With r²SCAN, we obtain for Ca3NiSn4 (Pmmn) a Ca 3d partial density of states at the Fermi level per eV per Ca atom of 0.43, a Ni 3d partial density of states at the Fermi level per eV per Ni atom of 0.50, a Sn 5s partial density of states at the Fermi level per eV per Sn atom of 0.042 and a Sn 5p partial density of states at the Fermi level per eV per Sn atom of 0.46.
With r²SCAN, we obtain for orthorhombic CaLa₂NpN₄ (Fmm2, orthorhombic) an E_hull of 40 meV per atom, an E_coh per atom of 5.67 eV per atom, a ρ of 7.40 g/cm3 and a formation energy with SOC of -1.495 eV per atom.
Calculations on L12 trinickel aluminide with r²SCAN yield a largest phonon frequency in the Brillouin zone of 359 cm⁻¹, an average phonon frequency ⟨ω⟩ of 231 cm⁻¹, a Debye temperature from the mean phonon frequency of 443 K, a width of the largest phonon bandgap of 12 cm⁻¹, a phonon zero-point energy EZP of 42.9 meV per atom and a constant-volume specific heat capacity at 298 K of 0.440 kJ/(kg K). Measurements on it find a Debye temperature of 462 K (from elastic constants, from measured elastic constants).
With HSE06 + SOC, we obtain for Al0.75Ga0.25N/Al0.1875Ga0.8125N on GaN(0001) a CBO (Al₀.₁₈₇₅Ga₀.₈₁₂₅N relative to Al₀.₇₅Ga₀.₂₅N) of -0.693 eV, a theoretical band gap Eg of Al₀.₇₅Ga₀.₂₅N of 4.544 eV and a theoretical band gap Eg of Al₀.₁₈₇₅Ga₀.₈₁₂₅N of 3.572 eV.
With r2SCAN+rVV10, we obtain for BaZrCl6 (C2/c) a minimum Zr–Cl interatomic distance of 2.45 Å and a minimum Ba–Cl interatomic distance of 3.14 Å.
With PBEsol+DMFT, we obtain for cubic ZrCo₇ (Fm3̄m, cubic) (in the unit cell of ZrIr₇) a long-time d-shell moment in the paramagnet (maximum over sites) of 1.625 Bohr magnetons and a largest equal-time local magnetic moment of any d shell of 1.913 Bohr magnetons.
Calculations on diffusion of interstitial Cl in bulk 2H-tungsten disulfide (q = -1) with r²SCAN (remark: r2SCAN's barrier changed by -0.32 eV from the smaller supercell to the larger, so it may not be converged in the cell's size; this method missed its lab check) yield an activation energy for migration in the (0 0 1) plane of 1.39 eV.
With r2SCAN + SOC, we obtain for n-type conduction in monoclinic Cu₂ZnSiTeSe₃ (Cm, monoclinic) (remark: The undoped crystal's own electrons and holes change the coefficient by 10 μV/K or more up to 10¹⁸ per cm³ at 900 K, and the second set's often at heavier doping and lower temperature too. Those values hang on the gap, and on giving electrons and holes the same relaxation time. r2SCAN usually makes a gap too narrow. HSE06 gives these bands a gap of 1.27 eV) a thermopower at 900 K for a doping level of 1e+18 cm⁻³ of -354 μV/K, a thermopower at 900 K for a doping level of 1e+19 cm⁻³ of -297 μV/K and a thermopower at 900 K for a doping level of 1e+20 cm⁻³ of -151 μV/K.